## monoclinic chromium tetraphosphide (CrP4) [C2/c]
PBEsol results
lattice constant a: 5.148 Å
lattice constant b: 10.65 Å
lattice constant c: 5.624 Å
density: 4.038 g/cm³
mean distance to the nearest neighbour: 2.215 Å
β of the conventional cell: 110.2 °
expt.: a = 5.191, b = 10.76, c = 5.771 Å (on the paper's own axes)